Calculated properties

We ran DFT-HSE06 on UBaRb2Se4 (P2/m) and found that its calculated lowest direct bandgap is 2.52 eV.

We ran DFT-r2SCAN on Li3Dy2ErS6 (C2/m) (remark: 4f levels left out) and found that its ΔE_hull is 0.0 meV/atom and its D_calc is 4.83 g/cm3.

We ran rev-vdW-DF2 on In2S2Te (R3m) (-0.75% uniaxial strain parallel to [0001]) and found that its mean density of states in a window of roughly ±0.2 eV centred on EF is 0.281 states/eV per atom, its elastic strain energy is 0.186 meV/atom and its axial stress under uniaxial loading (tensile positive) is -0.238 GPa.

When GaRu8Fe4Si3 (R-3m) is calculated with DFT-r2SCAN, the logarithmic volume derivative of the magnetic moment is 0.40 and the bulk modulus (K) is 259 GPa.

We ran DFT-r2SCAN on Zr3Zn4In2 (C2/m) and found that its orbital-resolved DOS at EF for Zr 4d (eV⁻¹ per Zr atom) is 0.98, its orbital-resolved DOS at EF for Zn 3d (eV⁻¹ per Zn atom) is 0.013, its orbital-resolved DOS at EF for In 5s (eV⁻¹ per In atom) is 0.007 and its orbital-resolved DOS at EF for In 5p (eV⁻¹ per In atom) is 0.14.

We ran DFT-HSE06 on CoZnAg2F6 (P21/c) and found that its calculated electronic band gap is 3.0 eV.

When glassy Si22.8Al6P4.7O66.4 is calculated with r²SCAN+rVV10 (remark: a learned potential made the glass), the 300 K min. thermal conductivity (Cahill-Pohl) is 1.0 W/mK, the high-temperature k_min from the Cahill model is 1.2 W/mK, the longitudinal sound speed cL is 5.82 km s⁻¹ and the shear wave velocity is 3.44 km s⁻¹.

When Ca2PbHgCl8 (P2/m) is calculated with r²SCAN+rVV10, the hole effective mass along a direction 6° from [10−1] is 0.76 m_e, the b-axis hole effective mass is 2.6 m_e and the hole effective mass along a direction 8° from [101] is 5.6 m_e.

We ran DFT-PBEsol on Al2SrO4 (C2) and found that its average volume per atom is 14 Å^3/atom. When Al2SrO4 (P21) is measured, the volume is 13.71 Å³/atom (diffraction).

We ran DFT-r2SCAN on Sn2Ta2ZrHf (I4mm) and found that its N(EF) including spin-orbit coupling is 0.45 per eV per atom.

We ran DFT-r2SCAN on ZnCoMn2N (P4/mmm) and found that its avg. Bader vol. (Mn) is 11.1 Å^3, its avg. Bader vol. (Co) is 11.9 Å^3, its avg. Bader vol. (Zn) is 15.3 Å^3 and its avg. Bader vol. (N) is 8.9 Å^3.

When AlRbTe2 (C2/c) is calculated with DFT-r2SCAN, the directional harmonic mean hole mass ⟨1/mh*⟩⁻¹ is 0.824 m_e.

We ran r²SCAN+rVV10 on Pd2PtBi4 (C2/m) and found that its 400–700 nm absorption cross section per volume of a sphere in water in the small-particle limit is 16 μm²/μm³ and its 700–1350 nm absorption cross section per volume of a sphere in water in the small-particle limit is 3.2 μm²/μm³.

We ran r²SCAN+rVV10 on an Ag (111) coating on C40-type NbSi2 (11−21) and found that its work of interfacial separation per unit area is 2.16 J m-2, its W_adh (upper limit 2 × metal surface energy) is 2.16 J m-2, its wetting angle θ is 42 deg and its interface distance d_int is 2.23 Å.

When Ti2Ir3In2 (R-3m) is calculated with PBEsol + SOC, the ωp (E ∥ a) is 3.1 eV and the ωp (E ∥ c) is 3.5 eV.

When Al8Cu4Er (I4/mmm) is calculated with DFT-r2SCAN, the Cu-site Vzz is -2.13 ×10²¹ V/m², the (Vxx − Vyy)/Vzz at the Cu site is 0.58, the abs(CQ) for Cu is 11.3 MHz and the max. NQR freq. (Cu) is 5.97 MHz.

When α-Ga2MnS4 is calculated with DFT-r2SCAN, the phonon free energy at 50 K is 40 meV/atom, the phonon free energy at 100 K is 36 meV/atom, the phonon free energy at 200 K is 21 meV/atom, the phonon free energy at 298 K is -5 meV/atom, the phonon free energy at 600 K is -125 meV/atom and the phonon free energy at 1000 K is -343 meV/atom.

When SnK2Se3 (P-1) is calculated with r²SCAN+rVV10, the stiffness matrix element C45 is -0.9 GPa, the stiffness matrix element C46 is -1.1 GPa and the stiffness matrix element C56 is 0.4 GPa.

We ran DFT-HSE06 on InGd3O6 (R-3) and found that its calculated electronic band gap is 5.0 eV.

When the (1 0 0) face of Cd2Hg2MgTe5 (I-4m2) (outermost layer Cd2Hg2MgTe5, subsurface Cd2Hg2MgTe5) is calculated with r²SCAN+rVV10, the surface energy is 0.3 J m-2.

We ran DFT-PBEsol on TiZr2HfO8 (Pm) (biaxial ε∥ = +1%, (001) plane) and found that its frequency of the lowest Γ-point optical mode (negative values denote imaginary frequencies) is -78.49 cm⁻¹, its average high-frequency dielectric constant is 3.412 and its n∞ (orientational average) is 1.847.

When AlFrS3 (P21/c) is calculated with r²SCAN+rVV10, the Fr-site Vzz is -8.84 ×10²¹ V/m², the (Vxx − Vyy)/Vzz at the Fr site is 0.74, the Al-site Vzz is 0.86 ×10²¹ V/m², the (Vxx − Vyy)/Vzz at the Al site is 0.76, the abs(CQ) for Al is 3.05 MHz and the max. NQR freq. (Al) is 0.839 MHz.

We ran r²SCAN+rVV10 on CrAsSe4 (C2/m) (for T = 300 K) and found that its frequency ω at which the normalized cumulative κL reaches 50% is 55 cm⁻¹ and its frequency ω at which the normalized cumulative κL reaches 90% is 117 cm⁻¹.

When TlHCl (I4/mmm) is calculated with DFT-PBEsol, the calculated lowest direct bandgap is 3.282 eV.

When Ga2Ag3Mg4 (C2/m) is calculated with DFT-r2SCAN, the ρλ along the worst axis is 17.5 ×10⁻¹⁶ Ω m².

We ran DD-RSH-CAM on Na_Ga in GaAs (remark: further charges may be stable) and found that its E(0/-) - E_VBM is 0.53 eV, its E_CBM - E(0/-) is 1.00 eV, its E(-/2-) - E_VBM is 0.78 eV and its E_CBM - E(-/2-) is 0.75 eV.

We ran DFT-HSE06 on Cr3NiP6Te2O24 (P1) and found that its highest Cr on-site moment magnitude within atom-centered spheres is 2.46 Bohr magnetons, its highest Ni on-site moment magnitude within atom-centered spheres is 1.69 Bohr magnetons and its highest Te on-site moment magnitude within atom-centered spheres is 0.18 Bohr magnetons.

We ran DFT-r2SCAN on BSb (P42/mnm) (applied [110]–[001] shear of +3.6%) (remark: doubtful) and found that its electron band mass is 0.36 m_e.

We ran DFT-HSE06 on NpIClF (R3m) and found that its calculated band gap of the monolayer is 3.56 eV.

We ran DFT-r2SCAN on ScTa6C3S6 (C2/m) and found that its average Bader charge of Sc is 1.83 e, its average Bader charge of Ta is 1.84 e, its average Bader charge of C is -2.04 e and its average Bader charge of S is -1.13 e.

We ran PET-OMat-S (machine-learned potential) on Ta4FePt (P4/mcc) and found that its compression modulus is 218 GPa.

We ran DFT-r2SCAN on NiPt2Co3Pd2 (I-4m2) (biaxial ε∥ = -1.5%, (100) plane) and found that its c-axis length is 14.37 Å, its D_calc is 13.27 g/cm3, its mean nearest-neighbor separation is 2.590 Å, its shortest bond length from Ni to its first coordination sphere is 2.585 Å, its longest center-to-vertex distance in the Ni coordination polyhedron is 2.703 Å and its ε⊥ (normal to the (100) plane) is 2.210 %.